Simulation summary

Formula  Symmetry  Case  Theory  Remark  Result  experiment
orthorhombic Pb₂GeSn  Pmm2  -  r²SCAN  -  softest optical mode frequency at q = 0 (negative if unstable) 13.76 cm⁻¹  -
GdCuO2  P63/mmc  -  r²SCAN  -  Curie–Weiss θ -25 K  -
AlSb  -  (111) biaxial strain, ε = -2%  HSE  -  computed smallest valence-to-conduction band gap at the same k-point 2.277 eV  unstrained AlSb (F-43m): smallest direct gap 2.3 eV (300 K)
trigonal B₂NP  P3m1  -  GGA-PBEsol  -  softest optical mode frequency at q = 0 (negative if unstable) 266.3 cm⁻¹  -
orthorhombic VMo₂Cr₃  Cmmm  -  r²SCAN  -  CIELAB lightness L* 82; CIELAB a* 0.00; CIELAB yellow-blue coordinate b* 1; C* (CIELAB color) 1  -
tetragonal Rb₂SnBr₅Cl  I4mm  -  r²SCAN+rVV10  -  computed min. direct gap (incl. SOC) 1.59 eV  -
cubic Y₃SiN  Pm3̄m  -  PET-OMat-S (machine-learned potential)  -  mean atomic volume 21 Å³/atom  -
rhombohedral In₃AlBi₄  R3m  -  HISS  -  N(E) within ~0.2 eV of EF 0.028 states/eV per atom  -
Sc12Co6Ag  Im-3  -  r²SCAN  -  number of 3d electrons per scandium atom in filled states 1.9; DOS-weighted average of E − EF over occupied Sc 3d states -1.44 eV; number of 3d electrons per cobalt atom in filled states 8.0; DOS-weighted average of E − EF over occupied Co 3d states -1.92 eV; number of 4d electrons per silver atom in filled states 9.7; DOS-weighted average of E − EF over occupied Ag 4d states -5.04 eV  -
cubic Lu₃Ni₆Si₂  Im3̄m  -  r²SCAN  -  phonon free energy at 50 K 34 meV per atom; phonon free energy at 100 K 31 meV per atom; phonon free energy at 200 K 14 meV per atom; phonon free energy at 298 K -13 meV per atom; phonon free energy at 600 K -140 meV per atom; phonon free energy at 1000 K -367 meV per atom  -
orthorhombic Tm(OH)₂Cl  Pnma  -  r²SCAN+D4  4f levels left out  computed band-gap energy 5.3 eV  -
Hf3ZrC4  Pm-3m  -  linear response in r²SCAN  -  e-ph coupling parameter λ from the r²SCAN meta-GGA 0.19  -
monoclinic Ta₃W  P2/m  -  r²SCAN  -  real part of the dielectric function at 633 nm 0.77; Im(ε) at 633 nm 15  -
tetragonal InGa₂Sb₃  I4̄m2  -  PET-OMAD-S (machine-learned potential)  -  softest optical mode frequency at q = 0 (negative if unstable) 41.22 cm⁻¹; κl,avg (300 K) 10.25 W m-1 K-1; κ_lat ⊥ c at room temperature 11.37 W m-1 K-1; phonon thermal conductivity along the c-axis at room temperature 8.021 W m-1 K-1; isotopically pure lattice thermal conductivity κ_pure at room temperature, averaged over x, y and z 10.34 W m-1 K-1  -
rhombohedral ZnInGaO₄  R3m  Mn interstitial (Mnᵢ), defect formation energy minimized over growth conditions  r²SCAN with HSE06 band edges  further charges may be stable  formation energy (charge +4, Fermi level at VBM) -5.57 eV; formation energy (charge +2, Fermi level at VBM) -3.13 eV  -
Cu6CoGeS8  F-43m  -  r²SCAN  -  copper site moment -0.05 Bohr magnetons; cobalt site moment 1.94 Bohr magnetons  -
double perovskite Ba₂ZnMoO₆  -  Co-for-Zn substitution (Co_Zn)  r²SCAN with HSE06 band edges  further charges may be stable  (3+/2+) triple donor level above the valence band 1.48 eV; (3+/2+) triple donor level below the conduction band 2.14 eV; (2+/+) double donor level above the valence band 1.70 eV; (2+/+) double donor level below the conduction band 1.92 eV; (+/0) donor level above the valence band 2.04 eV; (+/0) donor level below the conduction band 1.59 eV  -
orthorhombic BaAgScSe₃  Pnma  -  r²SCAN+rVV10  -  number of 4d electrons per silver atom in filled states 9.8; occupied Ag 4d band center relative to the valence band maximum -4.18 eV; number of 5p electrons per barium atom in filled states 6.0; occupied Ba 5p band center relative to the valence band maximum -13.07 eV; number of 3d electrons per scandium atom in filled states 1.6; number of 4p electrons per selenium atom in filled states 5.0  -
α-Sn  Fd-3m  -  r²SCAN  -  zero-point volume expansion 0.27 % of volume; 300 K volume 35.62 Å³/atom; mass density at room temperature 5.53 g/cm3; bulk modulus without zero-point or thermal effects 43 GPa; modulus of hydrostatic compression at a temperature of 0 K 42 GPa; modulus of hydrostatic compression at a temperature of 300 K 42 GPa  volume 34.19 Å³/atom (diffraction), density 5770 kg/m³ (grey, 298 K), bulk modulus 42.6 GPa (α (diamond cubic))
Cu3In2Ge  P6/mmm  -  MACE-MPA-0 (machine-learned potential)  -  mean atomic volume 18 Å³/atom  -
amorphous In₀.₁₂Te₀.₈₈  -  -  r²SCAN with HSE06's shift  a learned potential made the glass  n(1550 nm) 4.798  -
Cs3NiO3  P21/c  -  r²SCAN+U  the magnetic order is undecided  largest local moment 1.84 Bohr magnetons; Js 0.21 T; E(lowest non-FM order) − E(FM) 0.0 meV per magnetic atom  -
tetragonal Cd₃SiO₅  P4/nmm  -  r²SCAN, harmonic  -  lowest Γ-point optical phonon frequency (r2SCAN, negative if imaginary) 44 cm⁻¹; highest optical phonon frequency at the Gamma point calculated with r2SCAN without LO/TO splitting 952 cm⁻¹; lowest r2SCAN phonon frequency at zone-boundary points q = G/2 (negative if imaginary) 44 cm⁻¹; largest imaginary phonon frequency (r2SCAN, given as negative, 0 if none) 0 cm⁻¹; maximum phonon energy ħω_max (r²SCAN) 1013 cm⁻¹; r2SCAN phonon frequency averaged over all modes 349 cm⁻¹  -
tetragonal SrLaSe₂  P4/mmm  spin-orbit: if heavy  r²SCAN  -  300 K resistivity of 8-nm-wide square nanowires from r2SCAN, corrected for spin-orbit interaction where applicable 41.9 micro-ohm cm  -
orthorhombic Li₃BrI₂ (010)  Imm2  film 13.1 angstroms in thickness  r²SCAN  -  surface energy γ 0.2 J/m^2  -
La2YScS6  P21/c  -  r²SCAN  -  C46 1.7 GPa  -
monoclinic KLiCdO₂  C2/m  -  r²SCAN  -  energy above the hull (EAH) 0.0 meV per atom; cohesive energy 3.33 eV per atom; calculated density 4.15 g/cm3  -
tetragonal LiO  P4₂/mnm  [100] axis strained uniaxially by -0.8%  r²SCAN  -  mean atomic volume 10 Å³/atom  unstrained LiO (P63/mmc): volume 8.47 Å³/atom (diffraction)
KTaO3  Fd-3m  -  r²SCAN  -  electronic contribution to the dielectric constant 4.04; min ω_opt(Γ) 55 cm⁻¹; maximum phonon frequency ω_max at Γ (with NAC) 881 cm⁻¹; mean infrared-active phonon frequency 107 cm⁻¹  KTaO3 (Pm-3m): electronic permittivity 4.592
triclinic CuC₁₀N₄H₄S₄Cl₂  P1̄  -  r²SCAN+rVV10  -  G 9.6 GPa; Young's modulus E 24.6 GPa; Poisson coefficient 0.28; calculated density 2.21 g/cm3; B 14.6 GPa; universal elastic anisotropy (AU) 4.8  -
amorphous Al₀.₆₁Ta₀.₃Zr₀.₀₉O₁.₈₄₅  -  -  r²SCAN with HSE06's shift  a learned potential made the glass  computed optical band gap (Tauc) 4.959 eV; n(633 nm) 1.908  -
trigonal AgAlSe₂  P3m1  -  r²SCAN  without LO-TO splitting  maximum zone-center phonon frequency (no LO-TO splitting) 362 cm⁻¹  -